First-principles data

Task: estimate the r2SCAN result for LiHfON in I41md.
Answer: formation energy per atom -2.37 eV/atom

Q: What does r²SCAN0 give for trigonal BiTeI (bismuth telluride iodide) in P3m1?
A: The formation energy per atom is -0.42 eV/atom.
When it is measured, the formation enthalpy is -82.58 kJ/mol (298 K, EMF data of Aliev and Babanly 2008).

Task: estimate the PBE+U result for HgCr2Se4 in Fd-3m.
Answer: formation energy per atom -0.52 eV/atom

Task: estimate the r²SCAN+rVV10 result for SrNiSb in P63/mmc.
Answer: formation energy per atom -0.72 eV/atom